Simulation summary

GaInTe₂ (I4cm, #108) by PET-MAD-S 1.6 (machine-learned potential) => formation energy per atom -0.38 eV/atom
CaMg2FeH8 (P-3m1) by r²SCAN+SOC => valence-band spin splitting Δv 0.00 meV, valence-band spin-splitting constant 0.00 eV Å, spin splitting ΔCB 0.00 meV, spin-splitting coefficient αCB 0.00 eV Å
MnCoBO₅ (P2₁/c, #14) by r2SCAN => calculated minimum direct band gap 0.94 eV
Li₆KSbO₆ (R3̄m, #166) by r²SCAN shifted to the HSE06 gap => RI at 589 nm (polarization ⊥ c) 1.74, refractive index along the c axis at 589 nm 1.71
LiZnAsO₄·H₂O (Pna2₁, #33) by r2SCAN => O rms displacement from equilibrium along a, ⟨u_a²⟩^(1/2), at 298 K 0.140 Å, r.m.s. amplitude of vibration of oxygen parallel to the b axis at 298 K 0.136 Å, u_rms,∥c(O, 298 K) 0.148 Å
PdAcTeO₆ (P3̄1c, #163) by r2SCAN => volume per atom 14.7 Å³/atom
Ti₀.₆₁Ta₀.₃₃Nb₀.₀₆O₂.₁₉₅ glass by r²SCAN+rVV10 (remark: a learned potential made the glass) => high-frequency dielectric constant 5.08, relative permittivity εr (static) 26.8
Bi₂Eu₂Yb₂O (I4/mmm, #139), ε_biax = +4.5% in the (001) plane, all other strains zero by PBEsol => mean distance to the closest neighbouring atom 2.739 Å, min. Bi–1NN distance 3.308 Å, longest Bi–neighbour distance in the first coordination sphere 3.466 Å
gamma-InSe (R3m) by CHGNet 0.3.0+D3(BJ) (machine-learned potential) => volume per atom 29.1 Å³/atom
YFeScCrN4 (Cmc21) by r2SCAN => magnetic moment per atom 0.00 Bohr magnetons per atom
GeSi₃O₈ (P3₂21, #154), Al_Si center, on the 6c site with fractional coordinates (0.23, 0.5, 0.68) by r²SCAN with HSE06 band edges (remark: further charges may be stable) => ε(1−/0) − Ev 2.43 eV, Ec − ε(1−/0) 4.54 eV
orthorhombic perovskite calcium manganite, start: r²SCAN by G0W0 from r²SCAN => r2SCAN+G0W0 band gap 2.26 eV, G0W0/r2SCAN lowest spin-allowed direct bandgap 2.28 eV, exchange splitting of the conduction band minimum from G0W0 on top of r2SCAN 0.00 eV, exchange splitting of the valence band maximum from G₀W₀ on top of r²SCAN 0.00 eV; vs experimental value: band gap = 1.55 eV (onset of optical conductivity)
norsethite barium magnesium carbonate (R3̄c, #167) by r2SCAN => ion-clamped dielectric constant (r²SCAN) 2.69
CuAg₂Mg (I4/mmm, #139), -2.4% isotropic strain within the (110) plane by HSE06 => calculated band-gap energy 0.00 eV
V4Fe2Si5 (Ibam) by r2SCAN => formation energy per atom -0.46 eV/atom
Bi₂TeO₆ (Cmce, #64), -3% isotropic strain within the (100) plane by PBEsol => strain energy 18.47 meV atom⁻¹, mean in-plane normal stress in the tension-positive convention -7.218 GPa
H-terminated diamond(111) with a V₃Sn overlayer by r2SCAN => interface energy per unit area 1.04 J/m2
AgCuAuInBi2 (Pmm2), 1 + 1 superlattice by r2SCAN => calculated band-gap energy 0.00 eV
PtRbO₆I (P312, #149), -0.8% isotropic strain within the (112̄0) plane by r2SCAN => (112̄0) out-of-plane strain 0.534 %
GaHf₂N (R3̄m, #166) by r2SCAN => N 2p orbital occupancy per atom 4.0, nitrogen 2p band centre (filled states only, Fermi level at zero) -6.07 eV
HgCu₂GeTe₃S (Cm, #8) by r²SCAN+rVV10 => formation energy per atom -0.17 eV/atom
BaAg3F6 (Cmmm) by HSE06 => calculated minimum direct band gap 1.42 eV
Zn₂BaK₂S₄ (C2/m, #12) by r²SCAN+SOC => valence-band spin splitting Δv 0.00 meV, valence-band spin-splitting constant 0.00 eV Å, spin splitting ΔCB 0.00 meV, spin-splitting coefficient αCB 0.00 eV Å
Ni₂IrW (I4/mmm, #139) by r2SCAN => crystal density 16.13 g cm⁻³, mean distance to the closest neighbouring atom 2.604 Å, a-axis length 3.683 Å, c-axis length 7.487 Å, average nearest-neighbor distance at the 12-coordinate Ir site 2.619 Å